Calculated properties

Calculations on a Te monovacancy in monoclinic Rb2TbScTe4 (No. 10) (Wyckoff position 2n (0.28, 0.5, 0.31), chemical-potential limit that minimizes the defect formation energy) with r2SCAN+rVV10 with HSE06 band edges (remark: further charges may be stable) yield a formation energy with Fermi level in mid gap of 0.68 eV.
With r2SCAN+rVV10, we obtain for brannerite-type MgV2O6 (C2/m) a mean phonon frequency (Mg) of 305 cm-1, a mean phonon frequency (V) of 402 cm-1 and a mean phonon frequency (O) of 452 cm-1.
Calculations on 1T-titanium(IV) sulfide with r2SCAN+rVV10 yield a calculated band gap of 0.1 eV. Measurements on TiS2 (P-3m1) find a band gap of 0.3 eV (give or take 0.1, an indirect gap, at an unstated temperature, by angle-resolved photoemission, on a nearly stoichiometric sample).
Calculations on the C–F complex (C_O–F_O) in baddeleyite (zirconium dioxide) with HSE yield a binding energy (positive if they attract) (Fermi level at mid-gap) of -0.13 eV, a binding energy (positive if they attract) (Fermi level at the conduction band's bottom) of 0.49 eV and a binding energy (positive if they attract) (between neutral defects) of 2.26 eV.
Calculations on tetragonal Sn2SbO6 (No. 136) with r²SCAN yield a field gradient Vzz (Sn) of 6.17 ×10²¹ V/m², a field gradient's asymmetry (Sn) of 0.50, a field gradient Vzz (Sb) of 4.56 ×10²¹ V/m², a field gradient's asymmetry (Sb) of 0.58, a quadrupole coupling size (Sb) of 59.9 MHz and a highest NQR line (Sb) of 17.0 MHz.
With DD-r2SCANH, we obtain for triclinic NaPr3Ge4O13 (No. 2) (remark: 4f levels left out) an excess of the least direct gap over the band gap by DD-r2SCANH of 0.00 eV.
With r²SCAN, we obtain for Sr6YAl(BO3)6 (R-3) (at 600 K) a frequency below which heat is carried in 100 nm grains (50%) of 58 cm-1 and a frequency below which heat is carried in 100 nm grains (90%) of 165 cm-1.
With r²SCAN, we obtain for CuZnMo2O8 (P1) a formation energy of -1.8 eV/atom.
With HSE, we obtain for monoclinic Pd3Ni3Ge2Si2 (No. 8) (remark: doubtful: it includes the strain energy of another functional's geometry) a formation energy of -0.4 eV/atom.
Calculations on ilmenite-type magnesium metagermanate (No. 148) with r²SCAN yield a static dielectric constant of 10. Measurements on MgGeO3 (Pbca) find a static permittivity of 6.8 (polycrystal, microwave dielectric measurement).
With r²SCAN, we obtain for tetragonal Hf2FeIr2CuGa2 (No. 115) an electrons per atom (filled shells, Hf 5d) of 3.1, a band centre from the Fermi level (filled shells, Hf 5d) of -3.09 eV, an electrons per atom (filled shells, Fe 3d) of 6.8, a band centre from the Fermi level (filled shells, Fe 3d) of -2.04 eV, an electrons per atom (filled shells, Ir 5d) of 8.0 and a band centre from the Fermi level (filled shells, Ir 5d) of -3.21 eV.
With r2SCAN with spin–orbit coupling, we obtain for tetragonal Mg2Ir5AlB2 (No. 127) (remark: The undoped crystal's own electrons and holes change the coefficient by 10 μV/K or more up to 10²¹ per cm³ at 300 K, up to 10²¹ at 600 K and up to 10²¹ at 900 K, and the second set's often at heavier doping and lower temperature too. Those values hang on the overlap, and on giving electrons and holes the same relaxation time. r2SCAN can close a real gap) a undoped Seebeck coefficient (300 K) of 7 μV/K, a undoped Seebeck coefficient (600 K) of 9 μV/K and a undoped Seebeck coefficient (900 K) of 12 μV/K.